According to r²SCAN+U, low-temperature NaTiSi2O6 pyroxene has a net magnetic moment μ of 0.00 μB/atom.

According to PBEsol+SOC, Cs4RhO4 (space group No. 12) has a net magnetic moment μ of 0.33 μB/atom.

According to r2SCAN, V3CrAl2C2 (space group No. 156) has a net magnetic moment μ of 0.00 μB/atom.

According to WC, TiFe2Zn (space group No. 123) (remark: doubtful) has a net magnetic moment μ of 0.66 μB/atom.

According to LDA, Ti3RhCo4Ir4 (space group No. 10) has a net magnetic moment μ of 0.08 μB/atom.

At the r2SCAN level, Ca13Zn2 (space group No. 2) shows a net magnetic moment μ of 0.00 μB/atom.

According to PBEsol, BaScRhO6 (space group P-31c) (-3% biaxial strain in the (0001) plane, other dimensions held) has a net magnetic moment μ of 0.21 μB/atom.

At the r²SCAN+rVV10 level, C15 TaCo2 shows a net magnetic moment μ of 1.03 μB/atom.

At the r2SCAN level, FeCo8Ni3 (space group P-31m) shows a net magnetic moment μ of 1.62 μB/atom.

According to r²SCAN+rVV10, Tl3Mn2Se4 (space group No. 15) has a net magnetic moment μ of 0.00 μB/atom.

At the PBEsol level, EuGa2Se4 (space group Fddd) shows a net magnetic moment μ of 0.00 μB/atom.

According to r²SCAN+rVV10, HgMnTe2 (space group No. 160) has a net magnetic moment μ of 0.80 μB/atom.

At the r2SCAN level, KAgCeF6 (space group No. 147) shows a net magnetic moment μ of 0.00 μB/atom.

At the r2SCAN level, Ti3WZn2 (space group P4/mmm) shows a net magnetic moment μ of 0.00 μB/atom.

At the r²SCAN+rVV10 level, NaCuAl2Te4 (space group No. 121) shows a net magnetic moment μ of 0.00 μB/atom.

According to r2SCAN, YMn4Si2 (space group No. 65) has a net magnetic moment μ of 0.00 μB/atom.

According to r2SCAN, SrCa2CuF8 (space group No. 2) has a net magnetic moment μ of 0.08 μB/atom.

According to r²SCAN+U, FeZrF6 (space group No. 2) has a net magnetic moment μ of 0.00 μB/atom.

According to r²SCANh, Cu16B15PSe16S16 (space group No. 1) has a net magnetic moment μ of 0.00 μB/atom.

At the r²SCAN+U+rVV10 level, Be2MnI8 (space group No. 12) shows a net magnetic moment μ of 0.27 μB/atom.

According to WC, CrZn3Se4 (space group No. 215) (FM spin arrangement) has a net magnetic moment μ of 0.50 μB/atom.

At the HSE06 level, NbTiMoO6 (space group No. 156) shows a net magnetic moment μ of 0.10 μB/atom.

According to r²SCAN+U, monoclinic lanthanum nickel manganite has a net magnetic moment μ of 0.50 μB/atom. As measured, it has a net moment of 0.495 μB/atom (roughly, at 5 K, from the saturation magnetisation, on a polycrystal).

At the r²SCAN+rVV10 level, Al2SiTe (space group No. 122) shows a net magnetic moment μ of 0.00 μB/atom.

At the r2SCAN level, K3MnZn2F9 (space group No. 194) shows a net magnetic moment μ of 0.33 μB/atom.

At the r2SCAN level, Fe5Ge2 (space group C2/m) shows a net magnetic moment μ of 1.87 μB/atom.

According to r2SCAN, YbCr4Al8 (space group I4/mmm) has a net magnetic moment μ of 0.00 μB/atom.

According to r2SCAN, Rb2Pu3IrO12 (space group C2) has a net magnetic moment μ of 0.28 μB/atom.

According to r2SCAN, Au3Ni5 (space group No. 119) (FM spin arrangement) has a net magnetic moment μ of 0.39 μB/atom.

According to PBEsol, the Co2Pt(1 1 0) surface (space group No. 139) (film thickness 5.6 Å) has a net magnetic moment μ of 1.37 μB/atom.

At the r2SCAN level, CeZn (space group No. 221) shows a net magnetic moment μ of 0.00 μB/atom.

At the PBEsol level, IrCo5Ag2 (space group No. 38) (uniaxial [001] strain of -0.5%) shows a net magnetic moment μ of 1.21 μB/atom.